DFT results

Crystal & Space group & System & Functional & Remark & Result & experiment \\
\hline
lanthanum yttrium hafnium nitride La$_2$YHfN$_4$ & No. 10 & - & r²SCAN & - & L* value 53; colour parameter a* -4; CIELAB yellow-blue coordinate b* -5; CIELAB chroma 7 & - \\
LaRu4P12 & Im-3 & - & r²SCAN & - & ω$_{max}$ 469 cm-1; phonon band centre 286 cm-1; Debye temperature Θ$_D$ based on the mean phonon frequency ⟨ω⟩ 549 K; maximum phonon gap 17 cm-1; zero-point energy 53.2 meV atom⁻¹; specific isochoric heat capacity c$_v$ at T = 298 K 0.391 J/(g K) & Debye temperature = 603 K (from the low-temperature heat capacity, on a polycrystal) \\
cubic MgPd(110)/M'-GdTaO$_4$(010) & - & - & r2SCAN+rVV10 & this method failed a lab check: work of separation & work of separation 0.86 J/m^2 & - \\
BaZnWF7 & P21/c & - & r2SCAN+U & - & E$_f$ -3.1 eV per atom & - \\
wurtzite MgS & P63mc & - & r²SCAN & - & mean atomic volume 23 Å³ per atom & MgS (Fm-3m): volume = 17.61 Å³/atom (diffraction) \\
strontium copper chromium oxide SrCuCr$_2$O$_8$ & No. 2 & at 300 K & r²SCAN & - & κ$_{ph}$ 1.3 W/(m·K); lattice thermal conductivity κ$_{pure}$ of isotopically pure material 1.3 W/(m·K); lattice contribution to the thermal conductivity with 100 nm grains 1.2 W/(m·K); lattice thermal diffusivity (D$_{lat}$) 0.52 mm²/s; isochoric volumetric heat capacity 2.45 MJ/(m³ K); heat-capacity-weighted anharmonic phonon linewidth as a percentage of frequency 6.2 & - \\
Ti5MnIr6 & P2/m & V substituting for Ti (next to 8 Ir and 4 Ti), 1 in 10 & PBEsol & not the ground state & substitutional energy 0.9 eV & - \\
Hg$_5$Se$_4$S & No. 160 & - & r2SCAN+rVV10 & - & calculated band-gap energy (incl. SOC) 0.00 eV & - \\
C15 NbCr$_2$ & No. 227 & +1.5% biaxial strain in the (001) plane & BEEF-vdW & - & lowest zone-center optical phonon frequency (negative if imaginary) 182.7 cm-1 & - \\
scheelite lutetium orthoniobate & - & - & r²SCAN & - & hole conductivity effective mass (directional harmonic mean) 2.052 m_0 & - \\
Y-Zr-Sn compound YZr$_2$Sn & No. 63 & - & r²SCAN & - & average volume of yttrium atoms by Bader partitioning 18.3 Å³; average volume of zirconium atoms by Bader partitioning 22.1 Å³; average volume of tin atoms by Bader partitioning 40.4 Å³ & - \\
MgAgSb & F-43m & - & r²SCAN & - & bulk modulus B 66 GPa & - \\
Ga24HfSi5O48 & P2/m & - & r2SCANh & - & mean atomic volume 11 Å³ per atom & - \\
zinc-blende InP & F-43m & -1.5% biaxial strain in the (110) plane & r²SCAN & - & calculated lowest direct band-gap energy E$_{dir}$ 1.070 eV & unstrained InP (sphalerite, F-43m): band gap = 1.35 eV (at Γ) \\
TiSn2PtSe8 & Cm & - & SCAN+rVV10 & - & N(E) within ~0.4 eV of E$_F$ 0.240 states/eV per atom & - \\
sulvanite-type Cu3TaSe4 & P-43m & electrons & HSE06+SOC & - & S (600 K, doping 1e+18 cm⁻³) -704 μV K⁻¹; S (600 K, doping 1e+19 cm⁻³) -506 μV K⁻¹; S (600 K, doping 1e+20 cm⁻³) -308 μV K⁻¹; S (600 K, doping 1e+21 cm⁻³) -118 μV K⁻¹ & - \\
wurtzite cadmium(II) sulfide & - & +2% uniaxial strain along [0001] & PBEsol on HSE06 bands+SOC & - & directionally averaged electron mobility at 300 K 389.1 cm2/V·s; electron mobility along the stress direction at 300 K 403.1 cm2/V·s; μ$_n$ (⊥ stress, avg., 300 K) 382.1 cm2/V·s; one-third of the trace of the hole mobility tensor at 300 K 24.44 cm2/V·s; 300 K mobility of holes in the loading direction 18.46 cm2/V·s; average μ$_h$ normal to the stress axis at 300 K 27.43 cm2/V·s & unstrained CdS (wurtzite, P63mc): electron mobility = 340 cm²/(V s), hole mobility = 50 cm²/(V s) (300 K) \\
Al$_{0.7}$Ta$_{0.3}$O$_{1.8}$ on a SiGe$_3$ substrate & - & - & r2SCAN with hybrid band edges & a learned potential made the glass; this method failed its lab check & CBO (barrier for electrons) 2.256 eV; VBO (barrier for holes) 3.57 eV & - \\
L12 Fe$_3$Pt & No. 221 & -3% biaxial strain in the (111) plane & PBEsol & - & N(E) within ~0.2 eV of E$_F$ 1.324 states/eV per atom; average v$_F$ 2.888 10⁵ m/s; spin polarization ratio near the Fermi energy -11.62 %; maximum site-projected spin moment 2.454 μ_B; total energy per atom referenced to zero strain 27.05 meV atom⁻¹; mean in-plane stress (negative in compression) -12.66 GPa & unstrained Fe3Pt (ordered fcc, Pm-3m): ordered moment = 2.7 μB (for Fe) \\
francium rhodium hydride Fr$_3$Rh$_2$H$_9$ & No. 194 & - & r²SCAN & - & energy above the ground-state hull 0.0 meV atom⁻¹; theoretical density 5.30 g/cm3; formation enthalpy with spin-orbit coupling -0.319 eV per atom & - \\
SrTeS3 & Pnma & - & r2SCAN+rVV10 shifted to the HSE06 gap & - & refractive index along the a axis at 589 nm 2.63; n (E ∥ b, λ = 589 nm) 2.89; refractive index n in the crystallographic c direction at λ = 589 nm 2.80 & - \\
Sr$_{10}$Al$_4$Si$_6$O & No. 71 & - & r²SCAN & has imaginary modes & ω$_{max}$ 460 cm-1 & - \\
lithium manganese titanium oxide LiMnTiO$_4$ & No. 15 & - & r2SCAN+U & - & calculated Kane energy at the minimum direct band gap 0.00 eV; calculated energy of the absorption threshold above the fundamental gap 0.23 eV; double refraction for 589 nm light 0.816; n at 589 nm 2.30 & - \\
lanthanum gallium telluride LaGaTe$_2$ & No. 11 & - & r2SCAN+rVV10 & - & largest eigenvalue of κ$_{lat}$ (r2SCAN, phonon BTE, T = 300 K) 1.08 W/(m·K) & - \\